Simulation summary

formula; space group; case; expt.; theory; remark; result
Y6CP2Se3; C2/m; -; -; r2SCAN; -; band centre from the Fermi level (filled shells, Se 4p) -4.48 eV
BiSr2BaI3; P4/mmm; (210) slab; -; r2SCAN; -; surface energy 0.33 J/m²
Ti2N; Pnnm; on the lattice of Zr2N; -; HISS; -; density of states within about 0.2 eV of the Fermi level 0.412 states/eV per atom
Au4Ba; I4/mmm; -; -; r2SCAN; -; "electrons per atom (filled shells, Ba 5p) 6.0; band centre from the Fermi level (filled shells, Ba 5p) -13.72 eV; electrons per atom (filled shells, Au 5d) 9.8; band centre from the Fermi level (filled shells, Au 5d) -4.14 eV"
Ca2SbS; R-3m; -; -; r²SCAN+rVV10; -; "plasma frequency 3.72 eV; rms Fermi velocity 6.01 ×10⁵ m/s; resistivity times mean free path 23.4 ×10⁻¹⁶ Ω m²; lowest plasma frequency 0.18 eV; highest plasma frequency 4.55 eV; resistivity times mean free path along best axis 15.6 ×10⁻¹⁶ Ω m²"
Hf4CuGaC2; P-6m2; -; -; r2SCAN; -; "electrons per atom (filled shells, Hf 5d) 2.9; band centre from the Fermi level (filled shells, Hf 5d) -2.83 eV; electrons per atom (filled shells, Cu 3d) 9.6; band centre from the Fermi level (filled shells, Cu 3d) -3.38 eV; electrons per atom (filled shells, Ga 4s) 1.2; band centre from the Fermi level (filled shells, Ga 4s) -5.93 eV"
hafnium silicate (HfSiO4); Cmmm; +1.2% (010) biaxial strain; -; LDA; -; electron effective mass 0.51 electron masses
UNa3Ge2Se6; C2/m; -; -; r²SCAN+rVV10; -; "cohesive energy 3.83 eV/atom; density 5.28 g/cm³; formation energy with spin-orbit coupling -1.025 eV/atom"
KBa2BiO5; Immm; -; -; G0W0+BSE; -; "binding energy of the lowest direct exciton 0.948 eV; energy of the lowest bright exciton 3.234 eV; refractive index at 589 nm with excitons 2.022"
GaSrB2S5O; P1; -; -; r2SCAN; -; "density 3.087 g/cm³; mean distance to the nearest neighbour 1.804 Å; lattice constant a 5.469 Å; lattice constant b 5.536 Å; lattice constant c 7.288 Å; mean distance from O to its nearest neighbour 1.337 Å"
Al4Ag2Ba3; C2/m; -; -; r2SCAN; -; mean interband ε2 from 800 to 2500 nm 25
AgCrMo2O8; P-3m1; -; -; r²SCAN+U; -; "energy above hull 27 meV/atom; density 4.54 g/cm³"
Sn2Ga3CuCa3; P-62m; -; -; r2SCAN; -; "plasma frequency 3.39 eV; rms Fermi velocity 6.55 ×10⁵ m/s; resistivity times mean free path 29.9 ×10⁻¹⁶ Ω m²; lowest plasma frequency 3.22 eV; highest plasma frequency 3.70 eV; resistivity times mean free path along best axis 22.9 ×10⁻¹⁶ Ω m²"
cubic yttrium oxide; Ia-3; Si_Y-Zr_Y; -; HSE06; -; "metastable transition level above valence band (+2/+1) 4.73 eV; metastable transition level below conduction band (+2/+1) 0.92 eV; metastable transition level above valence band (+1/0) 3.94 eV; metastable transition level below conduction band (+1/0) 1.72 eV"
Na2RbP; Fm-3m; -; -; MACE-MPA-0+D3(BJ) (machine-learned potential); -; volume 23.4 Å³ per atom
SnNiSb; R-3m; -; -; SCAN+rVV10; -; density of states within about 0.2 eV of the Fermi level 0.489 states/eV per atom
Pd5Hf3; P4/mmm; -; -; r2SCAN; -; states at the Fermi level 0.44 per eV per atom
MoNbTi6C4; R3m; Hf_Ti center (site 1 of 2), sublattice concentration 1/12; -; r²SCAN+SOC; doubtful: it includes the strain energy of another functional's geometry; substitution energy 0.13 eV
platinum monoboride (PtB); R-3m; -; PtB (hexagonal, P63/mmc): density 17.25 g/cm³ (theoretical density); r2SCAN; -; "shear modulus 65.1 GPa; Young's modulus 177 GPa; Poisson ratio 0.36; density 14.7 g/cm³; hydrostatic bulk modulus 200 GPa; universal anisotropy index 1.1"
2D heterostructure ScOBr/BiTeI; -; -; -; HSE06 with r²SCAN's spin-orbit shift; -; "calculated lower sheet's gap 1.17 eV; calculated upper sheet's gap 4.83 eV"
nickeline (NiAs); P63/mmc; +3% biaxial strain in the (10-10) plane; -; PET-OMat-S (machine-learned potential); without LO-TO splitting; highest zone-center phonon 235 cm⁻¹
AuPdSe4; P2/m; (001) slab, outermost layer Se, subsurface Au and, on the other side, outermost layer Se, subsurface Pd; -; r2SCAN; -; "mean surface energy 0.39 J/m²; mean tensile surface stress averaged over directions 1.7 N/m"
Cd2TeSe; I-42d; holes; -; r²SCAN + SOC; The undoped crystal's own electrons and holes change the coefficient by 10 μV/K or more up to 10¹⁸ per cm³ at 900 K, and the second set's often at heavier doping and lower temperature too. Those values hang on the gap, and on giving electrons and holes the same relaxation time. r2SCAN usually makes a gap too narrow. HSE06 gives these bands a gap of 1.27 eV; "Seebeck coefficient at 300 K (doping 1e+18 per cm³) 479 μV/K; Seebeck coefficient at 300 K (doping 1e+19 per cm³) 289 μV/K; Seebeck coefficient at 300 K (doping 1e+20 per cm³) 128 μV/K; Seebeck coefficient at 300 K (doping 1e+21 per cm³) 39 μV/K"
Co5VSc2B2; P4/mbm; -; -; r2SCAN; -; volume 11.2 Å³ per atom
ZnTe; P6422; +0.75% uniaxial strain along [0001]; unstrained ZnTe (zinc blende, F-43m): highest zone-centre phonon 177 cm⁻¹ (single crystal, 300 K, off-resonance Raman); Stillinger-Weber (force field); "doubtful: it relaxed to a cell whose proportions differ from the given one's by over 8%; without LO-TO splitting"; highest zone-center phonon 237 cm⁻¹
Au2Ho; I4/mmm; -; -; vdW-DF-cx; -; formation energy -0.92 eV per atom
Sr2OCN2; R-3m; N_O center, growth conditions giving the lowest defect formation energy; -; r²SCAN with HSE06 band edges; -; formation energy with Fermi level at valence band top (charge -1) 3.21 eV
SnCdSbP; Cc; -; -; r²SCAN + SOC; The undoped crystal's own electrons and holes change the coefficient by 10 μV/K or more up to 10¹⁸ per cm³ at 600 K and up to 10¹⁹ at 900 K, and the second set's often at heavier doping and lower temperature too. Those values, of which some even have their sign reversed, hang on the gap, and on giving electrons and holes the same relaxation time. r2SCAN usually makes a gap too narrow. HSE06 gives these bands a gap of 0.56 eV; "undoped conductivity over relaxation time (300 K) 0.0051 ×10¹⁸ per Ω m s; undoped conductivity over relaxation time (600 K) 0.17 ×10¹⁸ per Ω m s; undoped conductivity over relaxation time (900 K) 0.69 ×10¹⁸ per Ω m s"
Nb5Si; Cmmm; -; -; HISS; -; volume 17.0 Å³ per atom
CaLaON; P4/mmm; -; -; r²SCAN + SOC; -; r2SCAN gap with the coupling 0.29 eV
Ni4HfB4; P4_2/nmc; -; -; r2SCAN; -; "plasma frequency 4.05 eV; rms Fermi velocity 3.62 ×10⁵ m/s; resistivity times mean free path 11.8 ×10⁻¹⁶ Ω m²; lowest plasma frequency 3.63 eV; highest plasma frequency 4.24 eV; resistivity times mean free path along best axis 11.1 ×10⁻¹⁶ Ω m²"
PbCu2S2Te; Imm2; at 1 GPa; -; PBEsol+DMFT; -; "largest lasting moment of a d shell in the paramagnet 0.020 μB; largest instantaneous moment of a d shell 0.438 μB; mass enhancement of the quasiparticles 1.009"